DFT results

Task: estimate the rVV10 result for magnesium metagermanate (space group P21/m, No. 11) ((001) biaxial strain, ε = +2.4%) (remark: without LO-TO splitting).
Answer: maximum zone-center phonon frequency (no LO-TO splitting) 784 1/cm
In experiments on unstrained MgGeO3 (R-3), the highest zone-centre phonon is 719 cm⁻¹ (powder, 293 K, Raman spectroscopy).

Q: What does r²SCAN give for SiGe (space group Fmmm) (remark: without LO-TO splitting)?
A: The maximum zone-center phonon frequency (no LO-TO splitting) is 495 1/cm.
Experimentally, Si0.5Ge0.5 (diamond-type random alloy, Fd-3m) has a highest zone-centre phonon of 490 cm⁻¹ (film, 300 K, Raman scattering).

Task: estimate the r²SCAN result for NiAs-type titanium monoantimonide (remark: without LO-TO splitting).
Answer: maximum zone-center phonon frequency (no LO-TO splitting) 243 1/cm

Task: estimate the r2SCAN+rVV10 result for HfPt2Se5Te (space group P3m1, No. 156) (remark: without LO-TO splitting).
Answer: maximum zone-center phonon frequency (no LO-TO splitting) 233 1/cm

Q: What does r²SCAN give for CuMg(SeO4)2 (space group P21/c, No. 14) (remark: without LO-TO splitting)?
A: The maximum zone-center phonon frequency (no LO-TO splitting) is 942 1/cm.

Q: What does r2SCAN+D3(BJ) give for C24H18N6 (space group P-1, No. 2) (remark: without LO-TO splitting)?
A: The maximum zone-center phonon frequency (no LO-TO splitting) is 3302 1/cm.

Q: What does r²SCAN give for indium monosulfide (space group Pnnm, No. 58) ((100) biaxial strain, ε = -0.5%) (remark: without LO-TO splitting)?
A: The maximum zone-center phonon frequency (no LO-TO splitting) is 341 1/cm.
In the lab, unstrained InS (Pnnm) shows a highest zone-centre phonon of 317.6 cm⁻¹ (single crystal, 300 K, Raman scattering).

Q: What does CHGNet 0.3.0 (machine-learned potential) give for Zn2Cd4SeTe5 (space group P3m1) (+3% biaxial strain in the (0001) plane) (remark: without LO-TO splitting)?
A: The maximum zone-center phonon frequency (no LO-TO splitting) is 152 1/cm.

Q: What does r²SCAN give for LuAg2GaS4 (space group I-4) (remark: without LO-TO splitting)?
A: The maximum zone-center phonon frequency (no LO-TO splitting) is 350 1/cm.

Task: estimate the r2SCAN+D3(BJ) result for SiSTe (space group R-3m, No. 166) (remark: without LO-TO splitting).
Answer: maximum zone-center phonon frequency (no LO-TO splitting) 437 1/cm

Task: estimate the r²SCAN result for Mg3CdTeS3 (space group R3m, No. 160) (-1% [11-20] uniaxial strain) (remark: without LO-TO splitting).
Answer: maximum zone-center phonon frequency (no LO-TO splitting) 322 1/cm

Q: What does SevenNet-l3i5 (machine-learned potential) give for TiWCrC3 (space group P3m1, No. 156) (remark: without LO-TO splitting)?
A: The maximum zone-center phonon frequency (no LO-TO splitting) is 743 1/cm.

Task: estimate the SevenNet-l3i5 (machine-learned potential) result for InAl3As4 (space group P3m1, No. 156) (remark: without LO-TO splitting).
Answer: maximum zone-center phonon frequency (no LO-TO splitting) 333 1/cm

Q: What does GGA-PBEsol give for magnesium hexafluorostannate (space group R-3, No. 148) (remark: without LO-TO splitting)?
A: The maximum zone-center phonon frequency (no LO-TO splitting) is 612 1/cm.

Task: estimate the r²SCAN result for LaScGe (space group I4/mmm, No. 139) (remark: without LO-TO splitting).
Answer: maximum zone-center phonon frequency (no LO-TO splitting) 244 1/cm

Task: estimate the GGA-PBEsol result for tetragonal double perovskite Sr2GaSbO6 (remark: without LO-TO splitting).
Answer: maximum zone-center phonon frequency (no LO-TO splitting) 751 1/cm

Q: What does r²SCAN give for Mn3RhS6 (space group R-3, No. 148) (remark: without LO-TO splitting)?
A: The maximum zone-center phonon frequency (no LO-TO splitting) is 348 1/cm.

Task: estimate the HISS result for V2Fe (space group P-3m1) (at 2.5 GPa) (remark: without LO-TO splitting).
Answer: maximum zone-center phonon frequency (no LO-TO splitting) 341 1/cm

Task: estimate the GGA-PBEsol result for Sc2Te (space group I4/mmm, No. 139) (remark: without LO-TO splitting).
Answer: maximum zone-center phonon frequency (no LO-TO splitting) 289 1/cm

Q: What does r²SCAN give for HfZr2Ni4Sb4 (space group I-42m, No. 121) (remark: without LO-TO splitting)?
A: The maximum zone-center phonon frequency (no LO-TO splitting) is 246 1/cm.

Task: estimate the r2SCANh result for tetragonal silver thiogallate (remark: without LO-TO splitting).
Answer: maximum zone-center phonon frequency (no LO-TO splitting) 366 1/cm
When AgGaS2 (I-42d) is measured, the highest zone-centre phonon is 368.3 cm⁻¹ (E(TO) mode).

Task: estimate the HSE result for In4PAsSb2 (space group Amm2, No. 38) (remark: without LO-TO splitting).
Answer: maximum zone-center phonon frequency (no LO-TO splitting) 285 1/cm

Q: What does GGA-PBEsol give for Ba2CdS3 (space group P-3m1, No. 164) (remark: without LO-TO splitting)?
A: The maximum zone-center phonon frequency (no LO-TO splitting) is 245 1/cm.

Q: What does HSE give for Ga3BP3Sb (space group Amm2, No. 38) (keeping the Al3BP3Sb lattice) (remark: without LO-TO splitting)?
A: The maximum zone-center phonon frequency (no LO-TO splitting) is 616 1/cm.